According to GGA-PBEsol, niningerite (magnesium sulphide) has a bulk modulus of 79 GPa. As measured, it has a bulk modulus of 78.9 GPa (powder, high-pressure equation of state).
According to r²SCAN+rVV10, CsLuS2 [R-3m, #166] has a volumetric mass density of 5.63 g/cc, an energy above the lowest-energy combination of other phases of -87 meV per atom and a cohesive energy (E_coh) of 4.98 eV per atom.
At the r²SCAN level, NaZn4Sb3 [R-3m, #166] shows a modulus of rigidity of 16 GPa and a Young's modulus of 43 GPa.
According to r²SCAN, HfONH [Pnma, #62] has a volumetric mass density of 9.28 g/cc and a cohesive energy (E_coh) of 6.14 eV per atom.
At the rVV10 level, Au_Pt (site 1 of 2) in ordered W0.5Mo0.5Pt [Pmm2, #25] (6.25% Au-doped) shows a DOS near E_F (about ±0.4 eV) of 0.654 states/eV per atom.
According to HSE, NaLiWO4 [R-3] has a calculated band gap of 6.5 eV.
According to r²SCAN, KInCl3F [P6322] has a calculated band gap of 4.5 eV.
At the HSE06@PBE level, cubic aluminum arsenide (pressure: 1 GPa) shows a calculated band gap of 2.1 eV. Measurements on AlAs (F-43m) at ambient pressure find a band gap of 2.17 eV (300 K, indirect).
At the r²SCAN+D4 level, AcBiTe [P4/nmm, #129] shows a volume per atom of 35 Å³/atom.
At the r²SCAN level, Al [Fm-3m] (-0.5% biaxial strain in the (110) plane) (remark: doubtful: the k-mesh, or the interpolation on it, may be too coarse) shows a volume per atom of 16 Å³/atom. In experiments on unstrained Al (Fm-3m), the volume is 16.60 Å³/atom (diffraction).
At the r²SCAN level, CdIn3 [Pm-3m, #221] shows a volumetric mass density of 7.52 g/cc and a Fermi-level density of states of 0.416 per eV per atom.
According to r²SCAN+U, Co2O(PO4) [C2/c, #15] has a formation energy of -1.8 eV per atom.